Researchers measured Sr(NO3)2 (cubic, Pa-3, Z = 4) and found that its unit cell volume is 479 Å³. Researchers measured CsMn2P2 (I4/mmm, Z = 2, diffraction) and found that its unit cell volume is 239 Å³. Researchers measured SrCoAs2O7 (P21/c, 44 atoms per cell, 297 K, diffraction) and found that its unit cell volume is 606 Å³. When NaErS2 (α-NaFeO2 type, R-3m, hexagonal axes, 12 atoms per cell, X-ray diffraction) is measured, the unit cell volume is 268 Å³. Researchers measured ZnSb2O6 (tetragonal, P42/mnm, Z = 2) and found that its unit cell volume is 201 Å³. Researchers measured W6CCl16 (Pnma, Z = 4, diffraction) and found that its unit cell volume is 2110 Å³. Researchers measured CeB6 (cubic hexaboride, Pm-3m, Z = 1) and found that its unit cell volume is 71 Å³. Researchers measured GdPbAu (F-43m, Z = 4, diffraction) and found that its unit cell volume is 311 Å³. When Ag2O (cuprite type, Pn-3m, 6 atoms per cell, 298 K) is measured, the unit cell volume is 106 Å³. Researchers measured C7H15ClN2O4 (P1, Z = 2, 293 K, diffraction) and found that its unit cell volume is 500 Å³. When SrSn2As2 (R-3m, hexagonal axes, Z = 3, quoted from the structure determination of Asbrand et al.) is measured, the unit cell volume is 409 Å³. Researchers measured La2Fe25P12 (Pbam, Z = 2, diffraction) and found that its unit cell volume is 974 Å³. When EuAl2Ge2 (P-3m1, Z = 1, X-ray diffraction) is measured, the unit cell volume is 113 Å³. Researchers measured AsIF12 (Pa-3, Z = 4, 200 K, diffraction) and found that its unit cell volume is 833 Å³. Researchers measured AlAs (zincblende, F-43m, Z = 4, 298 K) and found that its unit cell volume is 181 Å³. When Cs3Mo2I9 (P63/mmc, Z = 2, diffraction) is measured, the unit cell volume is 1120 Å³.